Calculations on the $\mathrm{W_{Nb}}$ defect in LiNbCl$_{6}$ (space group No. 148) with r2SCAN+rVV10 with HSE06 band edges (remark: The perfect crystal gains by a distortion that a defect or a carrier set off in another calculation, so it is probably unstable at 0 K, and these numbers are for the undistorted form) yield a trap level E$_{t}$ − E$_{v}$ (+/0) of 2.08 eV, a trap depth E$_{c}$ − E$_{t}$ (+/0) of 1.04 eV, a trap level E$_{t}$ − E$_{v}$ (0/−) of 2.84 eV and a trap depth E$_{c}$ − E$_{t}$ (0/−) of 0.29 eV.

Calculations on Hf$_{2}$Te(001) (C2/m) grown on Cu(100) (Fm-3m) with r2SCAN+rVV10 yield an interfacial work of separation of 1.86 J/m², a d$_{min}$ (film–substrate) of 2.63 Å and a contact potential difference Φ(Hf$_{2}$Te) − Φ(Cu) of -1.15 eV.

Calculations on WAl$_{5}$ (space group No. 182) with r²SCAN yield a volume per atom of 15 Å³/atom.

With PBEsol with spin–orbit coupling, we obtain for ThNi$_{2}$B$_{2}$C (space group No. 139) a median phonon energy weighted by contribution to the resistivity at 77 K of 14 meV.

Calculations on rutile-type SiO$_{2}$ with SevenNet-0 (machine-learned potential) yield an energy relative to the Fd-3m phase of 187.7 meV per atom.

Calculations on Sr3Co2IrO9 (space group C2) with r2SCAN+U shifted to the HSE06 gap yield a refractive index at 589 nm for light polarized at 40° to a of 2.94, a refractive index for 589 nm light polarised parallel to the b-axis of 3.09 and a n(589 nm) at 40° from c of 3.17.

With r2SCAN+rVV10, we obtain for InGa$_{7}$As$_{8}$ (space group No. 216) an incompressibility of 72 GPa.

Calculations on Ba$_{3}$MgPt$_{2}$O$_{9}$ (space group No. 194) with r²SCAN (remark: may be too low, without LO-TO splitting) yield a highest phonon frequency ω$_{max}$ of 722 cm-1.

With r²SCAN, we obtain for KNiIO$_{6}$ (space group No. 149) an average Bader volume per K atom of 20.5 Å3, an average Bader volume per Ni atom of 6.7 Å3, an average Bader volume per I atom of 8.7 Å3 and an average Bader volume per O atom of 14.7 Å3.

Calculations on C$_{10}$H$_{14}$B$_{2}$Cl$_{4}$CuN$_{2}$O$_{4}$ (space group No. 2) with r2SCAN+rVV10 yield a local magnetic moment on Cu of 0.59 Bohr magnetons.

Calculations on C$_{18}$H$_{4}$F$_{4}$N$_{4}$Te$_{4}$ (space group No. 2) with r2SCAN+D4 yield a harmonic mean of the directional hole effective masses of 2.026 mₑ.

With r²SCAN, we obtain for Eu3Cu8Sn4 (space group P63mc) an average Bader volume per Eu atom of 20.4 Å3, an average Bader volume per Cu atom of 15.0 Å3 and an average Bader volume per Sn atom of 25.5 Å3.

With r²SCAN, we obtain for CuGaO2 (space group Pna21) a first moment of the normalized copper partial phonon density of states of 108 cm-1, a first moment of the normalized gallium partial phonon density of states of 237 cm-1 and a first moment of the normalized oxygen partial phonon density of states of 445 cm-1.

Calculations on K$_{4}$CaU$_{3}$S$_{12}$ (space group No. 229) with r2SCAN+rVV10 yield a shortest U–S bond length of 2.43 Å, a shortest Ca–S bond length of 2.72 Å and a shortest K–S bond length of 3.65 Å.

With r2SCAN+rVV10, we obtain for C$_{6}$PF$_{15}$ (space group No. 148) a theoretical band-gap energy of 5.2 eV.

Calculations on SnBi (space group I-4m2) with r2SCAN+rVV10 yield a shortest Sn–Bi bond length of 3.16 Å.

Calculations on LaSnTe (space group No. 129) with r2SCAN+rVV10 yield a centroid of the occupied Sn 5p PDOS (E$_{F}$ = 0) of -1.93 eV, a Te 5s orbital occupancy per atom of 1.6, a centroid of the occupied Te 5s PDOS (E$_{F}$ = 0) of -10.71 eV, a Te 5p orbital occupancy per atom of 4.4 and a centroid of the occupied Te 5p PDOS (E$_{F}$ = 0) of -2.40 eV.

With r²SCAN, we obtain for BaPdCu$_{2}$ (space group No. 160) an unscreened Drude plasma frequency ħω_p of 4.93 eV, a minimum Drude plasma frequency over polarization directions of 3.08 eV, an energy of the lowest plasmon mode of 6.56 eV, a plasmonic figure of merit −ε′/ε″ at 633 nm of 0.26, a fraction of incident sunlight absorbed by an opaque specimen of 44 % and a daylight transmittance of a 10 nm film of 41 %.

With r2SCAN+rVV10, we obtain for Ba$_{3}$P$_{2}$O$_{8}$(01-15) (R-3m) grown on BaAl$_{2}$Te$_{4}$(100) (P4/nbm) an interfacial work of separation of 0.46 J/m², a d$_{min}$ (film–substrate) of 2.60 Å and a dipole-induced potential shift at the interface of -1.25 eV.

As measured, Sc2O3 (Ia-3) has a longitudinal speed of sound of 8.8 km/s (at room temperature, by ultrasonic pulse-echo, on a polycrystal) and a transverse speed of sound of 4.8 km/s (at room temperature, by ultrasonic pulse-echo, on a polycrystal). As measured, unstrained Sc2O3 (Ia-3) has a Poisson's ratio of 0.288 (polycrystal, 99.8% dense, ultrasonic pulse-echo). With LC-ωPBE, we obtain for Sc2O3 (space group P63/mmc) (on the lattice of Ga2O3) a C$_{33}$ of 499.1 GPa, a C$_{44}$ of 71.16 GPa, a Poisson's ratio from the Hill-averaged bulk and shear moduli of 0.411, a longitudinal acoustic velocity (polycrystalline average) of 10.14 km/s, a transverse wave speed c$_{T}$ in a polycrystalline solid of 3.936 km/s and a Debye temperature from elastic constants of 616.2 K.

With LDA, we obtain for MnCu$_{2}$Ga (space group No. 216) a net spin moment of 0.8 Bohr magnetons per atom.

Calculations on YH$_{2}$Cl (space group No. 166) with r2SCAN+rVV10 yield an average Bader charge of Y of 2.02 e, an average Bader charge of H of -0.65 e and an average Bader charge of Cl of -0.72 e.

Calculations on ZrWSe$_{2}$Te$_{2}$ (space group No. 156) with r2SCAN+rVV10+SOC yield a DOS near E$_{F}$ (about ±0.2 eV) of 0.308 states/eV per atom.

Calculations on In$_{3}$Al$_{2}$As$_{2}$Sb$_{3}$ (space group No. 8) ((001) plane strained biaxially by +1%) with r²SCAN yield a volume per atom of 30 Å³/atom.

With r2SCAN+rVV10, we obtain for amorphous (In$_{2}$O$_{3}$)$_{0.67}$(Ga$_{2}$O$_{3}$)$_{0.17}$(Al$_{2}$O$_{3}$)$_{0.16}$ (remark: a learned potential made the glass) an average Al Born effective charge Z* of 2.82 e, an average Ga Born effective charge Z* of 2.88 e, an average In Born effective charge Z* of 3.24 e and an average O Born effective charge Z* of -2.08 e.

Calculations on rubidium strontium chloride (RbSrCl₃) (space group Pnma, #62) with r2SCAN+rVV10 yield a first moment of the normalized rubidium partial phonon density of states of 66 cm-1, a first moment of the normalized strontium partial phonon density of states of 123 cm-1 and a first moment of the normalized chlorine partial phonon density of states of 130 cm-1.

With r2SCAN+rVV10, we obtain for Sn2TeAt2 (space group R-3m) a VBM-referenced center of mass of the occupied Te 5p partial DOS of -2.87 eV, an At 6p orbital occupancy per atom of 5.1 and a VBM-referenced center of mass of the occupied At 6p partial DOS of -2.69 eV.

Calculations on Sc5Pd2Al4 (space group Pbam) with r²SCAN yield a heat of formation of -0.7 eV atom⁻¹.

With r2SCAN with spin–orbit coupling, we obtain for electrons in RbTbS2 (space group R-3m) a S at carrier concentration 1e+18 cm⁻³ and T = 300 K of -531 μV K⁻¹, a S at carrier concentration 1e+19 cm⁻³ and T = 300 K of -335 μV K⁻¹, a S at carrier concentration 1e+20 cm⁻³ and T = 300 K of -153 μV K⁻¹ and a S at carrier concentration 1e+21 cm⁻³ and T = 300 K of -42 μV K⁻¹.

Calculations on Nb$_{5}$C$_{4}$N (space group No. 160) with r²SCAN yield a net spin moment of 0.0 Bohr magnetons per atom.

Calculations on the $\mathrm{Mo_{Mg}}$ defect in Sr$_{2}$MgMoO$_{6}$ (space group No. 87) with r2SCAN with HSE06 band edges (remark: further charges may be stable) yield an emission FWHM at 300 K for hole capture in charge state +3 of 0.72 eV.

Calculations on ZrTaW$_{2}$Ge$_{2}$ (space group No. 99) with LAK (remark: doubtful: it includes the strain energy of another functional's geometry) yield a heat of formation of -0.2 eV atom⁻¹.